DFT results

Mn3FeGaCrO8 in R3m, no. 160 / r2SCAN+U / net moment 0.86 μB per atom
Cs2VSb2 in Ibam, no. 72 / HSE / calculated band gap 1.08 eV
TlBaI3 in P4/nmm, no. 129 / r2SCAN+rVV10 / energy of formation -1.51 eV per atom
LiAlSi in F-43m, no. 216 / GGA-PBEsol / lowest optical phonon at the zone centre (negative if imaginary) 349.0 cm⁻¹
MgTi2VO6 in R3, no. 146 / GGA-PBE / energy of formation -2.76 eV per atom
WMoO6 in P4/n, no. 85 / revPBE (remark: doubtful) / mean electron mass 0.24 electron masses
SrLaH6 in R-3m / r²SCAN / net moment 0.00 μB per atom
ScRhSn in Pnma, no. 62 / GGA-PBE / energy of formation -0.78 eV per atom
LaPO4 in I41/amd, no. 141 / GGA-PBEsol / volume 13.6 Å³ per atom [experiment: LaPO4 (P21/c): volume 12.74 Å³/atom (diffraction)]
rock-salt BaTe / r²SCAN / hole mass (harmonic mean over directions) 0.431 m_e
Ba2MnUO6 in Fm-3m, no. 225 / HSE / band gap by HSE06 2.18 eV
RhVO4 in Pmmn, no. 59 / r²SCAN / density 5.91 g/cm³ / energy above competing phases 24 meV/atom / cohesive energy 5.41 eV/atom
TiOBr in Pmmn / rev-vdW-DF2 / volume 17.9 Å³ per atom [experiment: volume 18.77 Å³/atom (diffraction)]
CaFe11O16 in P-4m2, no. 115 / HSE / density 4.90 g/cm³
Ba5Al12 in Immm, no. 71 / GGA-PBE / volume 28.9 Å³ per atom
SrOsSi in P4/nmm, no. 129 / r²SCAN / density 6.74 g/cm³ / cohesive energy 5.33 eV/atom / states at Fermi level 0.31 per eV per atom
MgHgS2 in P-4m2, no. 115, +1% biaxial strain in the (001) plane / DFT-LDA / energy relative to the unstrained cell 0.677 meV/atom / mean in-plane stress, positive in tension 0.469 GPa
BaZnO2 in P3121, no. 152 / r²SCAN / density 5.80 g/cm³ / energy above competing phases -11 meV/atom / cohesive energy 4.56 eV/atom
rutile PbO2 / DFT-LDA / energy of formation -1.14 eV per atom [experiment: formation enthalpy -277 kJ/mol (rutile, 298 K)]
zinc-blende BP, -3% uniaxial strain along [111], other dimensions held / GGA-PBEsol / energy relative to the unstrained cell 15.15 meV/atom / uniaxial stress, positive in tension -13.57 GPa
2H-TaTe2 in P63/mmc / r2SCAN+rVV10 (remark: the magnetic order is undecided) / size of the spin polarisation at Fermi level 0.0 %
Sn2NbS2 in R3m, no. 160, wavelength: 633, thickness: 10 / r²SCAN / redness a* -2 / yellowness b* 7 / chroma C* 7 / share of sunlight that a flat surface absorbs 35 % / transmittance of daylight through a film 10 nm thick 31 % / width of the hyperbolic range of photon energy 0.09 eV
CoPtO3 in R-3, double counting: following, kelvin: 600 / PBEsol+DMFT at 600 K, paramagnetic / gap of the paramagnet by DMFT 1.9 eV / paramagnet's largest lasting local moment along one axis by DMFT 2.9 μB / largest instantaneous local moment along one axis by DMFT 2.89 μB
Mn3SiN4 in I-4m2 / r²SCAN / density 5.06 g/cm³ / energy above competing phases 270 meV/atom / cohesive energy 4.73 eV/atom / states at Fermi level 0.33 per eV per atom